La2O(CN2)2 [C2/c], electrons
functional: HSE06 + SOC
highest power factor over relaxation time (300 K): 11 ×10¹⁰ W/(m K² s)
highest power factor over relaxation time (600 K): 26 ×10¹⁰ W/(m K² s)
highest power factor over relaxation time (900 K): 35 ×10¹⁰ W/(m K² s)

Cu3ZnF8 [P1]
functional: r2SCAN
mean on site force constant (Cu): 237 N/m
mean on site force constant (Zn): 180 N/m
mean on site force constant (F): 121 N/m

RbCd18Zn17Se35Cl [Pm]
functional: HSEsol
energy of formation: -0.8 eV/atom

Pr4Cu2O7 [C2/m]
functional: r2SCAN+rVV10
bulk modulus: 127 GPa

ordered Ga0.2Al0.8As [No. 119], uniaxial [110] strain of +2%, laterally clamped
functional: vdW-DF
hole mass (harmonic mean over directions): 0.225 m_e

SrMg6In2 [No. 123]
functional: vdW-DF3-opt2
density of states within about 0.2 eV of the Fermi level: 0.421 states/eV per atom

KTlCu4Nb2S8 [No. 6], +2% biaxial (100) strain at constant perpendicular cell length
functional: PBEsol
mean electronic relative permittivity: 6.145
long-wavelength refractive index (mean over directions): 2.479

beta-lithium metagallate, (010) surface, top layer LiGaO2, then LiGaO2
functional: r2SCAN
surface energy: 1.5 J/m2

ordered Na2BaMg0.75Zn0.25P2O8 [No. 2]
functional: r2SCAN
density: 3.99 g/cm³
energy above competing phases: 0 meV/atom
cohesive energy: 5.27 eV/atom

Fr2KCeF6 [No. 225]
functional: HSE06
sizes of the largest moments within atomic spheres (Ce): 0.93 μB

FeIr2Pt [No. 10]
functional: r2SCAN
calculated band gap: 0.0 eV

K5AuSb2 [No. 166]
functional: r2SCAN+rVV10
mean Bader charge (K): 0.73 e
mean Bader charge (Au): -0.91 e
mean Bader charge (Sb): -1.37 e

Ca(111)–WSi2(110) interface
functional: r2SCAN+rVV10
spacing: 2.28 Å

NbPdSi [No. 189], (10-10) surface, thickness t = 14.8 Å
functional: PET-OMat-S (machine-learned potential)
surface energy: 2.0 J/m2

Nb2MoO8 [P1]
functional: r2SCAN
remark: signs depend on the cell's orientation
piezoelectric strain coefficient (d21): -1.8 pC/N
piezoelectric strain coefficient (d22): 6.6 pC/N
piezoelectric strain coefficient (d23): -1.4 pC/N
piezoelectric strain coefficient (d24): 0.2 pC/N
piezoelectric strain coefficient (d25): -0.6 pC/N
piezoelectric strain coefficient (d26): 0.6 pC/N

cuprous aluminum tetrabromide [No. 62]
functional: HISS
calculated band gap by HISS: 4.69 eV
calculated excess of the least direct gap over the band gap by HISS: 0.00 eV
observed: CuAlBr4 (P-42c): optical gap 4.39 eV (powder, diffuse reflectance onset)